Calculated properties

formula, space group, case, experiment, theory, result
Zr3Cu2Tl2S8, "C2/m, #12", -, -, hybrid DFT (HSE06), calculated bandgap energy 1.65 eV
Pt2Ta, "Cmcm, #63", -, volume = 15.90 Å³/atom (diffraction), DFT (PBEsol), V/N 15.8 Å³/atom
Sb10S3, "R-3m, #166", -, -, r2SCAN+rVV10, B0 39 GPa
Zn4Hf3Mg, "Pmmm, #47", -, -, DFT (r2SCAN), elastic constant C11 134 GPa; elastic constant C12 95.0 GPa; elastic constant C13 96.0 GPa; elastic constant C22 195 GPa; elastic constant C23 29.3 GPa; elastic constant C33 191 GPa
Rh3MnZr4, "P4/mmm, #123", -, -, DFT (r2SCAN), a-axis length 3.289 Å; cell parameter along the c axis 12.76 Å; calculated density 8.764 g/cc; nearest-neighbor distance averaged over all atoms 2.798 Å; minimum interatomic distance 2.781 Å
DyBi2O4Cl, P4/mmm, holes, -, r2SCAN + spin-orbit coupling, highest power factor normalised by the relaxation time at 300 K with a Seebeck coefficient of magnitude no less than 100 microvolts per K 11 ×10¹⁰ W/(m K² s)
Mg4Ag3RbSb4, "I4mm, #107", -, -, hybrid DFT (HSE06), calculated bandgap energy 0.00 eV
Ir4MnLa2Si3, "P-4m2, #115", -, -, DFT (r2SCAN), ħω_p 2.23 eV; square root of the mean-square Fermi velocity 2.49 ×10⁵ m/s; resistivity–mean free path product (ρλ) 28.3 ×10⁻¹⁶ Ω m²; minimum unscreened plasma frequency 1.79 eV; maximum plasma frequency 2.42 eV; ρ × λ (best axis) 25.5 ×10⁻¹⁶ Ω m²